Simulation summary

TaMoO4 [I41md] was studied in r2SCAN, where its density equals 7.96 g/cm³, its energy above competing phases equals 53 meV/atom and its cohesive energy equals 6.70 eV/atom. Within r2SCAN, Cu3FeS4 [I-42m] is found to have a density of 4.41 g/cm³, an energy above competing phases of 5 meV/atom, a cohesive energy of 3.93 eV/atom and a states at Fermi level of 0.47 per eV per atom. Experiment gives Cu3FeS4 (idaite) a density of 4.2 g/cm³ (specific gravity). Ga5C4 [C2] was studied in r2SCAN, where its density equals 4.87 g/cm³, its energy above competing phases equals 39 meV/atom, its cohesive energy equals 4.92 eV/atom and its states at Fermi level equals 0.12 per eV per atom. Within HSE06, LiBaSr3B3N6 [R-3m, no. 166] is found to have a density of 4.061 g/cm³, a mean distance to the nearest neighbour of 1.813 Å, a lattice constant a of 10.47 Å, a lattice constant c of 6.761 Å, a mean distance from Sr to its 6 nearest neighbours of 2.682 Å and a mean distance from Ba to its 6 nearest neighbours of 2.851 Å. Y6V5SiO24 [I-4m2, no. 119] was studied in r²SCAN+U, where its density equals 4.19 g/cm³ and its energy above competing phases equals 33 meV/atom. Ti2CoCuSn2 [P-4m2, no. 115] was studied in r2SCAN, where its density equals 7.22 g/cm³, its energy above competing phases equals -55 meV/atom and its cohesive energy equals 4.45 eV/atom. Within r²SCAN+rVV10, SbTe2 [P-3m1, no. 164] is found to have a density of 6.56 g/cm³, an energy above competing phases of 64 meV/atom, a cohesive energy of 2.64 eV/atom and a states at Fermi level of 0.68 per eV per atom. Within r2SCAN, YIn4N5 [P3m1, no. 156] is found to have a density of 6.64 g/cm³, an energy above competing phases of 25 meV/atom, a cohesive energy of 4.21 eV/atom and a states at Fermi level of 0.09 per eV per atom. Within r2SCAN, Ti3Si [Pm-3m] is found to have a density of 4.59 g/cm³, an energy above competing phases of 97 meV/atom, a cohesive energy of 5.12 eV/atom and a states at Fermi level of 0.84 per eV per atom. Within r2SCAN, Mn5Ga2Si [I4/mmm, no. 139] is found to have a density of 7.15 g/cm³, an energy above competing phases of 47 meV/atom, a cohesive energy of 3.52 eV/atom and a states at Fermi level of 0.45 per eV per atom. Within r2SCAN, Cu4P2O9 [Pnma, no. 62] is found to have a density of 4.486 g/cm³, a mean distance to the nearest neighbour of 1.652 Å, a lattice constant a of 8.083 Å, a lattice constant b of 6.218 Å, a lattice constant c of 13.55 Å and a mean distance from the Cu site to its 5 nearest neighbours of 2.031 Å. Experimentally, Cu4P2O9 (Pnma) has a = 8.088, b = 6.27, c = 13.384 Å (single crystal, 293 K, single-crystal X-ray diffraction, on the paper's own axes). Fe5Ru3O15 [P6322, no. 182] was studied in r²SCAN+U, where its density equals 5.83 g/cm³ and its energy above competing phases equals 49 meV/atom. Within r²SCAN+rVV10, Hf0.6W0.4O2.4 glass (remark: a learned potential made the glass; the cells have voids) is found to have a density of 7.27 g/cm³. Within r2SCAN, Fe2Zn [P-3m1, no. 164] is found to have a density of 8.12 g/cm³, an energy above competing phases of 46 meV/atom, a cohesive energy of 3.56 eV/atom and a states at Fermi level of 0.52 per eV per atom. Rb2PaF7 [C2/c] was studied in r²SCAN+rVV10, where its density equals 5.50 g/cm³, its energy above competing phases equals -35 meV/atom and its cohesive energy equals 5.27 eV/atom. Fe0.77Ni0.09B0.14 glass was studied in r2SCAN (remark: a learned potential made the glass), where its density equals 7.551 g/cm³, its mean coordination equals 12.365, its mean bond length equals 2.502 Å and its formation energy equals 0.053 eV/atom.